compound, space group, measured, method, volume at 300 K [Å³/atom], density at 300 K [g/cm³], static bulk modulus [GPa], bulk modulus at 0 K [GPa], bulk modulus at 300 K [GPa], heat capacity at constant pressure at 300 K [J/(mol K)]
CsCl-type VRu, -, volume = 13.50 Å³/atom (diffraction), r2SCAN meta-GGA, 13.56, 9.31, 249, 246, 241, 48.8
Ga2TeS2, I4_1md, -, r2SCAN+rVV10, 25.60, 4.30, 33, 32, 32, 114.0
TiP2 (titanium diphosphide), Pnma, TiP2 (phase not stated): density = 4.272 g/cm³ (X-ray), r2SCAN meta-GGA, 14.39, 4.22, 135, 132, 130, 65.7
HgCdTe2, R3m, -, r2SCAN+rVV10, 34.82, 6.77, 43, 42, 42, 98.0